C12H13NO8 (P-1, triclinic) | r2SCAN+rVV10 | hole effective mass at 6° from the b axis 41 m0
Mg2InN (R-3m, rhombohedral) | HSE03 | density of electronic states g(E) within roughly 0.2 eV on either side of the Fermi level 0.181 states/eV per atom | average Fermi velocity 6.105 10⁵ m/s
germanium dioxide (I-4m2, tetragonal), at 600 K | DFT (r2SCAN) | volumetric heat capacity at constant volume 2.16 MJ/(m³ K)
Ni3InSn2 (P6/mmm) | DFT (r2SCAN) | minimum Ni–Sn interatomic distance 2.61 Å | minimum Ni–In interatomic distance 2.64 Å
lanthanum(III) selenide (P-3m1, trigonal) | DFT (LDA) | lowest ω_opt(Γ) (< 0 if imaginary) 70.84 cm⁻¹ | average ε∞ 8.814 | mean long-wavelength refractive index 2.969 | ne − no -0.018
InSnSb2 (R-3m, rhombohedral) | r2SCAN+rVV10 | DOS(EF) 0.53 per eV per atom
La2NSeF (C2/m, monoclinic) | DFT (r2SCAN) | rms vibrational amplitude of lanthanum along a single axis at T = 0 K 0.035 Å | rms vibrational amplitude of nitrogen along a single axis at T = 0 K 0.058 Å | rms vibrational amplitude of selenium along a single axis at T = 0 K 0.047 Å | rms vibrational amplitude of fluorine along a single axis at T = 0 K 0.061 Å
Cu3TaS4(110) (P-43m)/ThO2(110) (Fm-3m) junction | r2SCAN+rVV10 | W_sep 0.957 J/m² | shortest film–substrate distance 1.87 Å | dipole potential step across the interface 1.26 eV
NbTi5C6 (P-3m1, trigonal) | SCAN | density of electronic states g(E) within roughly 0.4 eV on either side of the Fermi level 0.202 states/eV per atom
La2Ni7Al3 (P2/m, monoclinic), (10-1) face, no spin | DFT (r2SCAN) | surface energy 1.47 J/m²
KLi2As (Pmmn, orthorhombic) | r2SCAN+rVV10 | magnetic moment 0.00 Bohr magnetons per atom
Ti(10-10) (P6_3/mmc)/AgInO2(01-12) (R-3m) junction | r2SCAN+rVV10 | shortest film–substrate distance 1.85 Å | dipole potential step across the interface -0.450 eV
NiSn4 (Fddd, orthorhombic) | DFT (r2SCAN) | colour parameter L* 85 | a* value 2 | b* value -2 | C* value in CIELAB color space 3
LaTaON2 (Fmmm), holes | r2SCAN + SOC (remark: The undoped crystal's own electrons and holes change the coefficient by 10 μV/K or more up to 10¹⁹ per cm³ at 900 K, and the second set's often at heavier doping and lower temperature too. Those values hang on the gap, and on giving electrons and holes the same relaxation time. r2SCAN usually makes a gap too narrow. HSE06 gives these bands a gap of 1.60 eV) | S (300 K, doping 1e+18 cm⁻³) 592 uV/K | S (300 K, doping 1e+19 cm⁻³) 396 uV/K | S (300 K, doping 1e+20 cm⁻³) 215 uV/K | S (300 K, doping 1e+21 cm⁻³) 70 uV/K
Y4RuGa12 (Im-3m) | DFT (r2SCAN) | interband imaginary permittivity ε″ at 0.5 eV 114 | interband imaginary permittivity ε″ at 0.75 eV 63 | interband imaginary permittivity ε″ at 1 eV 28 | interband imaginary permittivity ε″ at 1.25 eV 31 | interband imaginary permittivity ε″ at 1.5 eV 37 | interband imaginary permittivity ε″ at 2 eV 19
YZrBi (P4/nmm, tetragonal) | SevenNet-0 (machine-learned potential) | lowest ω_opt(Γ) (< 0 if imaginary) 49.18 cm⁻¹
Y3Zn8Ga3 (Immm, orthorhombic) | DFT (r2SCAN) | maximum ρλ over the transport axes 26.8 ×10⁻¹⁶ Ω m²
V2CSn MAX phase | LAK | density of electronic states g(E) within roughly 0.2 eV on either side of the Fermi level 0.653 states/eV per atom
interface between crystalline Ir3Pt and a-HfSiO4, with 4.5 interfacial O atoms per nm² | r2SCAN with HSE06 band edges (remark: a learned potential made the glass; doubtful) | barrier height ΦBp 2.722 eV
BaCuTe2 (P4/nmm, tetragonal), +1% biaxial strain in the (001) plane, other dimensions held | DFT (PBEsol) | density of electronic states g(E) within roughly 0.2 eV on either side of the Fermi level 0.240 states/eV per atom | strain energy Es 2.033 meV atom⁻¹ | half-trace of the in-plane stress tensor (compression negative) 1.030 GPa
ZnHgAl (P4/nmm, tetragonal) | hybrid DFT (HSE06) (remark: doubtful) | density of electronic states g(E) within roughly 0.4 eV on either side of the Fermi level 0.260 states/eV per atom
neodymium tetraboride (P4/mbm, tetragonal) | DFT (r2SCAN) | rms vibrational amplitude of neodymium along a single axis at T = 298 K 0.057 Å | rms vibrational amplitude of boron along a single axis at T = 298 K 0.061 Å
La2Cu2O5 (P4_2/m, tetragonal) | r2SCAN+U | cell volume per atom 13.6 Å³ per atom; vs experiment: La2Cu2O5 (Pbam): volume = 12.44 Å³/atom (10 K, diffraction)
Cs3Pa2UAs6 (C2/m, monoclinic) | r2SCAN+rVV10 | electron effective mass along [010] 11 m0 | me*[100] 11 m0
Cd2SnGeAs4 (I-4), interstitial Fe | the study of a defect (r2SCAN+rVV10, against HSE06's band edges) | E_form (mid-gap Fermi level, growth conditions favoring the defect) 1.72 eV | formation energy of the interstitial with the Fermi level at midgap, referenced to the pure element 1.60 eV
zinc-blende GeSi, Ca-for-Ge substitution (CaGe) | r2SCAN with HSE06 band edges (remark: further charges may be stable) | emission FWHM at 300 K for electron capture in charge state 0 0.23 eV
SrCaMgTeO6 (Cm, monoclinic) | AM05 | computed E_gap 2.87 eV
Pd6Ge2S (P-62m, hexagonal), Mn-for-Pd substitution (MnPd) (4-fold site), 5.56% Mn | hybrid DFT (HSE06) | density of electronic states g(E) within roughly 0.4 eV on either side of the Fermi level 0.326 states/eV per atom | spin polarization near EF 1.72 % | total magnetic moment per cell 3.897 μB | maximum site-projected spin moment 4.168 μB
PtSe2(0001) (P-3m1)/Ta2O5(110) (C2/c) interface, coincidence cell 3 | r2SCAN+rVV10 with HSE06 band edges (remark: this method failed a lab check: a barrier's change between two metals on one substrate) | barrier height ΦBn 2.71 eV | barrier height ΦBp 1.98 eV
BaPt2InSn (P4/nmm, tetragonal) | DFT (r2SCAN) | cell volume per atom 24.4 Å³ per atom
BaCa2RhIn (P4/mmm, tetragonal) | DFT (r2SCAN) | colour parameter L* 72 | a* value 1 | b* value 5 | C* value in CIELAB color space 5
zirconium carbosulfide MAX phase (P6_3/mmc, hexagonal), +3% biaxial strain in the (10-10) plane | hybrid DFT (HSE06) | density of electronic states g(E) within roughly 0.2 eV on either side of the Fermi level 0.188 states/eV per atom